First-principles data

- Ca₃AsBr₂Cl (space group P4/mmm): r²SCAN+rVV10 volume 28.4 Å³/atom
- FeCoNi₂B₄ (space group Pm), -1.5% uniaxial deformation along [100]: DFT (r2SCAN) volume 7.7 Å³/atom
- Ga₂TeSe₂ (space group Cc): r²SCAN+rVV10 volume 27.4 Å³/atom [experiment: Ga2TeSe2 (I41md): volume 28.26 Å³/atom (diffraction)]
- NaLiTcO₄ (space group Cmcm): DFT (r2SCAN) volume 13.2 Å³/atom
- C₇H₁₀ClN₃O₃S (space group P-1): r²SCAN+rVV10 volume 10.3 Å³/atom
- AgCu₂AsSe₄ (space group P-42m): DFT (PBEsol) volume 19.9 Å³/atom
- Sr2Ag (space group Pnnm), at 1 GPa: DFT (PBEsol) volume 39.5 Å³/atom
- CsBi₂S₄ (space group P-1): r²SCAN+rVV10 volume 29.1 Å³/atom
- Ag₃P₁₁ (space group Cm), (001) biaxial strain, ε = -4.5%: DFT (PBEsol) volume 18.8 Å³/atom [experiment: unstrained Ag3P11 (Cm): volume 20.31 Å³/atom (diffraction)]
- SrAs2SeS3 (space group P1): DFT (r2SCAN) volume 27.8 Å³/atom
- Sc3Ru2ZnC (space group P4/mmm): DFT (r2SCAN) volume 15.8 Å³/atom
- VRuCo2 (space group P4/mmm): HISS volume 11.2 Å³/atom